Cr8P5 (No. 38) / r2SCAN / convex hull distance ΔE_hull 20 meV atom⁻¹ / atomization energy per atom 3.88 eV per atom / total density of states (TDOS) at E_F 0.39 per eV per atom / band-structure Sommerfeld coefficient γ_band 12.1 mJ/(mol K²) / theoretical density 5.35 g/cc
ScZrFeRu (No. 216) / r2SCAN / convex hull distance ΔE_hull 158 meV atom⁻¹ / atomization energy per atom 5.46 eV per atom / total density of states (TDOS) at E_F 0.46 per eV per atom / band-structure Sommerfeld coefficient γ_band 4.32 mJ/(mol K²) / theoretical density 7.57 g/cc
BaCr2As2 (No. 139) / r2SCAN / convex hull distance ΔE_hull 0.0 meV atom⁻¹ / atomization energy per atom 3.69 eV per atom / total density of states (TDOS) at E_F 0.56 per eV per atom / band-structure Sommerfeld coefficient γ_band 6.60 mJ/(mol K²) / theoretical density 5.75 g/cc [expt.: Sommerfeld coefficient 19.3 mJ/(mol K²) (at a low temperature, by relaxation calorimetry, on a single crystal)]
PdAuTe4 (No. 10) / r²SCAN+rVV10 / convex hull distance ΔE_hull 3 meV atom⁻¹ / atomization energy per atom 3.25 eV per atom / total density of states (TDOS) at E_F 0.49 per eV per atom / band-structure Sommerfeld coefficient γ_band 6.90 mJ/(mol K²) / theoretical density 8.72 g/cc / heat of formation with spin-orbit effects included -0.204 eV per atom
VCo2Cu (Fm-3m) / r2SCAN / convex hull distance ΔE_hull 60 meV atom⁻¹ / atomization energy per atom 4.52 eV per atom / total density of states (TDOS) at E_F 0.57 per eV per atom / band-structure Sommerfeld coefficient γ_band 5.32 mJ/(mol K²) / theoretical density 8.46 g/cc
La2NiSe (No. 63) / r²SCAN+rVV10 / convex hull distance ΔE_hull 72 meV atom⁻¹ / atomization energy per atom 5.21 eV per atom / total density of states (TDOS) at E_F 0.61 per eV per atom / band-structure Sommerfeld coefficient γ_band 5.72 mJ/(mol K²) / theoretical density 6.68 g/cc
V2W3Mo2 (No. 12) / r2SCAN / convex hull distance ΔE_hull 17 meV atom⁻¹ / atomization energy per atom 6.45 eV per atom / total density of states (TDOS) at E_F 0.46 per eV per atom / band-structure Sommerfeld coefficient γ_band 7.63 mJ/(mol K²) / theoretical density 13.32 g/cc / heat of formation with spin-orbit effects included -0.082 eV per atom
BaGaN (Cm) / r2SCAN / convex hull distance ΔE_hull 120 meV atom⁻¹ / atomization energy per atom 3.79 eV per atom / total density of states (TDOS) at E_F 0.34 per eV per atom / band-structure Sommerfeld coefficient γ_band 2.40 mJ/(mol K²) / theoretical density 5.10 g/cc
La2Cr3Si4 (No. 14) / r2SCAN / convex hull distance ΔE_hull 209 meV atom⁻¹ / atomization energy per atom 4.46 eV per atom / total density of states (TDOS) at E_F 0.38 per eV per atom / band-structure Sommerfeld coefficient γ_band 8.10 mJ/(mol K²) / theoretical density 4.97 g/cc
Ca2Pd3Ga2 (No. 12) / r2SCAN / convex hull distance ΔE_hull 69 meV atom⁻¹ / atomization energy per atom 3.90 eV per atom / total density of states (TDOS) at E_F 0.41 per eV per atom / band-structure Sommerfeld coefficient γ_band 6.72 mJ/(mol K²) / theoretical density 6.55 g/cc
Ba2AuSn (P4/mmm) / r2SCAN / convex hull distance ΔE_hull 82 meV atom⁻¹ / atomization energy per atom 3.43 eV per atom / total density of states (TDOS) at E_F 0.58 per eV per atom / band-structure Sommerfeld coefficient γ_band 5.48 mJ/(mol K²) / theoretical density 7.06 g/cc / heat of formation with spin-orbit effects included -0.725 eV per atom
Mg2MnPt9 (No. 123) / r2SCAN / convex hull distance ΔE_hull 0.0 meV atom⁻¹ / atomization energy per atom 5.41 eV per atom / total density of states (TDOS) at E_F 0.79 per eV per atom / band-structure Sommerfeld coefficient γ_band 22.4 mJ/(mol K²) / theoretical density 17.06 g/cc / heat of formation with spin-orbit effects included -0.562 eV per atom